{"compound": "C15 TaV2", "space_group": "Fd-3m, no. 227", "system": "-0.8% (111) biaxial strain", "method": "SCAN+rVV10", "volume per atom [A^3/atom]": 15, "expt.": "unstrained TaV2 (Fd-3m): volume = 15.29 Å³/atom (diffraction)"}
{"compound": "TeS3", "space_group": "R-3c", "method": "optB88-vdW", "volume per atom [A^3/atom]": 22}
{"compound": "Ti2S", "space_group": "P63/mmc, no. 194", "method": "HSE12", "volume per atom [A^3/atom]": 16, "expt.": "Ti2S (Pnnm): volume = 14.72 Å³/atom (diffraction)"}
{"compound": "Sn3ZnSe4", "space_group": "R-3m", "method": "PBEsol", "volume per atom [A^3/atom]": 24}
{"compound": "IrPtSn4", "space_group": "P4/mmm, no. 123", "method": "PBEsol", "volume per atom [A^3/atom]": 22}
{"compound": "CuZn4Ga", "space_group": "I4/mcm", "method": "r²SCAN", "volume per atom [A^3/atom]": 15}
{"compound": "Zn3HgS2Se2", "space_group": "R3m", "method": "PBEsol", "volume per atom [A^3/atom]": 22}
{"compound": "Cd4BeSe5", "space_group": "I-4, no. 82", "method": "r2SCAN+rVV10", "volume per atom [A^3/atom]": 26}
{"compound": "Mn3Fe9CoNi2", "space_group": "Cm, no. 8", "method": "r²SCAN", "remark": "doubtful", "volume per atom [A^3/atom]": 12}
{"compound": "NbVS5", "space_group": "P21/m", "method": "r2SCAN+rVV10", "volume per atom [A^3/atom]": 19}
{"compound": "IrPt4", "space_group": "I4/m", "method": "HSE06", "volume per atom [A^3/atom]": 15}
{"compound": "Ga4AlP5", "space_group": "I-4m2, no. 119", "system": "at a pressure of 4.5 GPa", "method": "GFN1-xTB (tight binding)", "volume per atom [A^3/atom]": 21}
{"compound": "TiAg2In", "space_group": "Fm-3m", "method": "PET-OMAD-S (machine-learned potential)", "volume per atom [A^3/atom]": 17}
{"compound": "La2ZnSnSe5", "space_group": "Cmc21, no. 36", "method": "r2SCAN+rVV10", "volume per atom [A^3/atom]": 26}
{"compound": "Sc9Al3N2", "space_group": "P-3m1, no. 164", "method": "PBEsol", "volume per atom [A^3/atom]": 18}
{"compound": "Y2MgBi", "space_group": "P4/mmm, no. 123", "method": "r2SCAN+rVV10", "volume per atom [A^3/atom]": 27}
{"compound": "MgZrRu4", "space_group": "F-43m, no. 216", "method": "PET-OMat-S (machine-learned potential)", "volume per atom [A^3/atom]": 16}
{"compound": "orthorhombic perovskite ScVO3", "method": "r²SCAN", "volume per atom [A^3/atom]": 10}
{"compound": "Sc6ZnSn2", "space_group": "P-62m", "method": "r²SCAN", "volume per atom [A^3/atom]": 23}
{"compound": "PbCeCuS4", "space_group": "P21/m, no. 11", "method": "r²SCAN", "volume per atom [A^3/atom]": 22}
{"compound": "Al5Sb4P", "space_group": "P-4m2, no. 115", "method": "r2SCAN+rVV10", "volume per atom [A^3/atom]": 27}
{"compound": "YbRh2SiP", "space_group": "I4mm, no. 107", "method": "r²SCAN", "volume per atom [A^3/atom]": 16}
{"compound": "C4H2N2S4", "space_group": "P21/c, no. 14", "system": "at a pressure of 4.5 GPa", "method": "LDA", "volume per atom [A^3/atom]": 11}
{"compound": "RhPtZnGa", "space_group": "Pmmm", "method": "MS0", "volume per atom [A^3/atom]": 14}